When LaAsP4 (P21/m) is calculated with r2SCAN meta-GGA, the formation energy is -0.7 eV per atom.
We ran r2SCAN meta-GGA on Er<sub>3</sub>Dy (P6<sub>3</sub>/mmc) (remark: 4f moments left out) and found that its magnetic moment is 0.6 μB per atom.
We ran r2SCAN with HSE06 band edges on silicon substituting for arsenic (Si<sub>As</sub>) in IrRhTi<sub>2</sub>As<sub>2</sub> (Pm) (Wyckoff position 1b at (0.62, 0.5, 0.38), most favourable chemical potential limit for the defect) and found that its formation energy with Fermi level in mid gap is -0.08 eV.
We ran r2SCAN meta-GGA on Al<sub>2</sub>Ca<sub>5</sub>Sb<sub>6</sub> (Pbam) and found that its Frohlich mass (hole) is 0.61 m_e and its Frohlich mass (electron) is 0.40 m_e.
When Pt<sub>2</sub>TaSe<sub>3</sub> (P2<sub>1</sub>/m) is calculated with r2SCAN+rVV10, the mean interband ε2 from 800 to 2500 nm is 13.
When Cl on S's site in vysotskite (PdS) (P42/m) is calculated with HSE06 hybrid DFT (remark: further charges may be stable), the transition level above valence band (+1/0) is 0.83 eV and the transition level below conduction band (+1/0) is 0.02 eV.
We ran r2SCAN meta-GGA on ZnCaSrP<sub>2</sub> (Cmc2<sub>1</sub>) and found that its distance to the next valence band is 0.31 eV.
When BeCd<sub>3</sub>S<sub>2</sub>Se<sub>2</sub> (R3m) is calculated with PET-OMat-S (machine-learned potential), the lowest optical phonon at the zone centre (negative if imaginary) is 28.79 cm⁻¹.
We ran HSE06 hybrid DFT on ordered Sr<sub>0.8</sub>Ca<sub>0.2</sub>S (I4/mmm) (remark: doubtful) and found that its electron effective mass is 0.41 electron masses.
We ran r2SCAN meta-GGA on Ir<sub>2</sub>BaGeAs (I4mm) and found that its width of hyperbolic range is 0.00 eV and its mean interband ε2 from 800 to 2500 nm is 9.7.
When PbIn<sub>5</sub>Cu<sub>4</sub>Ti<sub>6</sub> (Amm2) is calculated with HSE06 hybrid DFT, the calculated band gap is 0.0 eV.
We ran r2SCAN meta-GGA on MnAcIO<sub>6</sub> (P312) and found that its field gradient Vzz (I) is -0.043 ×10²¹ V/m², its field gradient's asymmetry (I) is 0.56, its quadrupole coupling size (I) is 0.711 MHz, its highest NQR line (I) is 0.202 MHz, its field gradient Vzz (O) is 13.8 ×10²¹ V/m² and its field gradient's asymmetry (O) is 0.18.
We ran MVS on Y<sub>2</sub>SSe<sub>2</sub> (Immm) (+1.5% (100) biaxial strain) and found that its calculated band gap is 1.8 eV.
When Ga<sub>4</sub>Ir<sub>3</sub>Ca (P4/mmm) is calculated with r2SCAN meta-GGA, the permittivity at 633 nm (ε1) is -4.7 and the permittivity at 633 nm (ε2) is 18.
We ran r2SCAN+U+rVV10 shifted to the HSE06 gap on MnNaBr<sub>4</sub> (C2/c) and found that its refractive index at 589 nm (at 19° from b) is 1.88, its refractive index at 589 nm (at 54° from c) is 2.25 and its refractive index at 589 nm (at 21° from a) is 2.76.
When chalcopyrite GaAgS<sub>2</sub> is calculated with r2SCAN shifted to the HSE06 gap, the calculated onset above band gap is 0.13 eV, the onset of direct absorption at 10 per μm is 3.53 eV, the direct absorption at 589 nm is 0.00 per μm and the efficiency of an ideal solar cell 0.5 μm thick by direct absorption is 14.2 %.
When BaVAsO6 (P312) is calculated with PET-MAD-S 1.6 (machine-learned potential), the elastic constant C44 is 36.19 GPa, the Poisson's ratio (Hill average) is 0.325, the longitudinal speed of sound in a polycrystal is 5.889 km/s, the transverse speed of sound in a polycrystal is 3.001 km/s and the elastic Debye temperature is 417.8 K.
When SnFeRh2 (I4/mmm) is measured, the saturation moment per atom is 0.925 μB. When tetragonal Heusler SnFeRh<sub>2</sub> is calculated with LAK, the magnetic moment is 1.1 μB per atom.
We ran r2SCAN+SOC on tetragonal PtO (remark: The undoped crystal's own electrons and holes change the coefficient by 10 μV/K or more up to 10²⁰ per cm³ at 300 K, up to 10²¹ at 600 K and up to 10²¹ at 900 K, and the second set's often at heavier doping and lower temperature too. Those values hang on the overlap, and on giving electrons and holes the same relaxation time. r2SCAN can close a real gap) and found that its undoped conductivity over relaxation time (300 K) is 8.1 ×10¹⁸ per Ω m s, its undoped conductivity over relaxation time (600 K) is 15 ×10¹⁸ per Ω m s and its undoped conductivity over relaxation time (900 K) is 25 ×10¹⁸ per Ω m s.
We ran vdW-DF2 on MoCs<sub>2</sub>F<sub>6</sub> (P-3m1) and found that its magnetic moment is 0.2 μB per atom.
We ran r2SCAN+rVV10 on Nb2Fe (I4/mcm) and found that its volume is 15 Å³ per atom.
We ran r2SCAN meta-GGA on IrAcNa<sub>2</sub>O<sub>6</sub> (P2<sub>1</sub>/c) and found that its sizes of spin moments (with spin-orbit coupling, Ir) is 0.64 μB.
When PdRh<sub>3</sub>Y<sub>2</sub>Ge<sub>4</sub> (P-4m2) is calculated with r2SCAN meta-GGA, the states at the Fermi level is 0.47 per eV per atom.
When Rh<sub>9</sub>HfSc<sub>2</sub> (P4/mmm) is calculated with r2SCAN meta-GGA, the reflectance (450 nm) is 48 %, the reflectance (550 nm) is 69 %, the reflectance (633 nm) is 74 % and the reflectance (650 nm) is 75 %.